First-principles data

DFT (PBEsol) gives Ag2Cr3NbS8 [R-3m] (moments aligned in the same direction) a net magnetic moment μ of 0.6 μB/atom.

r2SCAN+U predicts that Ca16MnV15O48 [P-1] has a net magnetic moment μ of 0.1 μB/atom.

r2SCAN meta-GGA predicts that Y2MgRu3 [P63/mmc] has a net magnetic moment μ of 0.3 μB/atom.

r2SCAN+rVV10 gives Rb3Ce2ScS6 [C2/m] a net magnetic moment μ of 0.2 μB/atom.

r2SCAN meta-GGA gives La5Mg4Ga [P4/mmm] a net magnetic moment μ of 0.0 μB/atom.

r2SCAN meta-GGA gives Ti2Ag [Cmcm] a net magnetic moment μ of 0.0 μB/atom.

r2SCAN meta-GGA predicts that MgTiCuIn [P4mm] has a net magnetic moment μ of 0.2 μB/atom.

r2SCANh predicts that wolframite-type MgWO4 [P2/c] has a net magnetic moment μ of 0.0 μB/atom.

r2SCAN meta-GGA predicts that Gd3Ni3AlGa2 [Amm2] has a net magnetic moment μ of 2.5 μB/atom.

r2SCAN+U gives K2PbUBr8 [P2/m] a net magnetic moment μ of 0.2 μB/atom.

r2SCAN meta-GGA predicts that Ba2CuIn3 [Cm] has a net magnetic moment μ of 0.1 μB/atom.

r2SCAN meta-GGA predicts that KCu3Au2 [P6/mmm] has a net magnetic moment μ of 0.0 μB/atom.

r2SCAN meta-GGA predicts that MnRhP [P-62m] has a net magnetic moment μ of 0.0 μB/atom. Experimentally, MnRhP (P-62m) has a saturation moment per atom of 1 μB (4.2 K, magnetization).

r2SCAN+rVV10 predicts that Cr2Sn2S5 [Cmcm] has a net magnetic moment μ of 0.7 μB/atom.

r2SCAN meta-GGA gives tellurium(II) iodide (TeI2) [Pnnm] a net magnetic moment μ of 0.0 μB/atom.

r2SCAN meta-GGA gives Be2GaC [P-3m1] a net magnetic moment μ of 0.0 μB/atom.

r2SCAN meta-GGA gives Y6PdGe2 [P-62m] a net magnetic moment μ of 0.3 μB/atom.

r2SCAN+U gives In3V2F9 [R-3c] a net magnetic moment μ of 0.0 μB/atom.

r2SCAN+U gives Ru2VO6 [P-421m] (remark: the magnetic order is undecided) a net magnetic moment μ of 0.1 μB/atom.

r2SCAN+U+rVV10 predicts that Rb3LiCr2Br9 [P-3m1] has a net magnetic moment μ of 0.5 μB/atom.

r2SCAN meta-GGA predicts that HfTi4Zn [P4/mmm] has a net magnetic moment μ of 0.0 μB/atom.

r2SCAN meta-GGA predicts that Zn3BeSe4 [R3m] has a net magnetic moment μ of 0.0 μB/atom.

r2SCAN meta-GGA predicts that Pb2MnPaS5 [Cmc21] has a net magnetic moment μ of 0.1 μB/atom.

r2SCAN+rVV10 predicts that Nb7S12 [C2/m] has a net magnetic moment μ of 0.0 μB/atom.